DFT results

When a free-standing 2D crystal of InTaOBr$_{4}$ in C2 (1 layer) is calculated with DFT-PBEsol (remark: doubtful: it includes the strain energy of another functional's geometry), the E$_{form}$ is -1.42 eV atom⁻¹. We ran SCAN on B2 calcium telluride and found that its E$_{form}$ is -1.49 eV atom⁻¹. Experiment gives CaTe (NaCl type, Fm-3m) a formation enthalpy of -65 kcal/mol (298 K). When Cu$_{4}$FeS$_{4}$ in I$\bar{4}$2m is calculated with DFT-r2SCAN, the E$_{form}$ is -0.39 eV atom⁻¹. We ran DFT-r2SCAN on SrZrN$_{2}$ in R$\bar{3}$m and found that its E$_{form}$ is -1.56 eV atom⁻¹. When Sb2Te3 in Pnma is calculated with HSE06+D3, the E$_{form}$ is -0.09 eV atom⁻¹. Measurements on Sb2Te3 (rhombohedral, R-3m) find a formation enthalpy of -0.117 eV/atom (298 K). We ran DFT-PBEsol on In$_{2}$SSe$_{2}$ in Imm2 and found that its E$_{form}$ is -0.49 eV atom⁻¹. When Cu2GeTeS2 in Imm2 is calculated with DFT-r2SCAN, the E$_{form}$ is -0.30 eV atom⁻¹. When WMo$_{2}$Sb$_{4}$AsTe$_{2}$ in I4/mmm is calculated with r²SCAN+rVV10, the E$_{form}$ is -0.09 eV atom⁻¹. When Na2Ag2US4 in C2/m is calculated with DFT-r2SCAN, the E$_{form}$ is -1.15 eV atom⁻¹. We ran DFT-PBEsol on Na$_{2}$BaSnCl$_{6}$ in R3 and found that its E$_{form}$ is -1.82 eV atom⁻¹. When ZrCd6 in Fm-3m is calculated with PET-MAD-S 1.6 (machine-learned potential), the E$_{form}$ is 0.02 eV atom⁻¹. We ran DFT-r2SCAN on BaIrGe$_{3}$ in I4mm and found that its E$_{form}$ is -0.56 eV atom⁻¹. When TaNiSi in Pnma is calculated with DFT-r2SCAN, the E$_{form}$ is -0.71 eV atom⁻¹. When skutterudite CoAs3 in Im-3 is calculated with r²SCAN+D4, the E$_{form}$ is -0.31 eV atom⁻¹. We ran r²SCAN+rVV10 on W$_{3}$Te$_{4}$Se$_{2}$ in P3m1 and found that its E$_{form}$ is -0.22 eV atom⁻¹. We ran PBEsol+D3(BJ) on LiC2O2 in C2/m and found that its E$_{form}$ is -1.11 eV atom⁻¹. We ran r²SCAN+rVV10 on AuCu3-type LuPt$_{3}$ and found that its E$_{form}$ is -1.12 eV atom⁻¹. We ran DFT-PBEsol on YPtGe$_{2}$ in Cmcm and found that its E$_{form}$ is -0.87 eV atom⁻¹. We ran DFT-r2SCAN on Y5Ni2Si in I4/mcm and found that its E$_{form}$ is -0.41 eV atom⁻¹. When KLiHgSe$_{2}$ in I$\bar{4}$m2 is calculated with DFT-PBEsol, the E$_{form}$ is -0.87 eV atom⁻¹. When Pb$_{2}$LaUS$_{6}$ in R3 is calculated with r²SCAN+rVV10, the E$_{form}$ is -1.39 eV atom⁻¹. We ran DFT-HSE06 on Fe$_{3}$Co$_{2}$Ni in P4mm (remark: doubtful: it includes the strain energy of another functional's geometry) and found that its E$_{form}$ is -0.01 eV atom⁻¹. We ran DFT-r2SCAN on cubic lanthanum oxyfluoride in F$\bar{4}$3m and found that its E$_{form}$ is -4.11 eV atom⁻¹. Experiment gives LaOF (R-3m) a formation enthalpy of -1211 kJ/mol (powder, 298 K, oxide melt drop solution calorimetry). When Sc2Co3Ga in P63/mmc is calculated with DFT-r2SCAN, the E$_{form}$ is -0.42 eV atom⁻¹.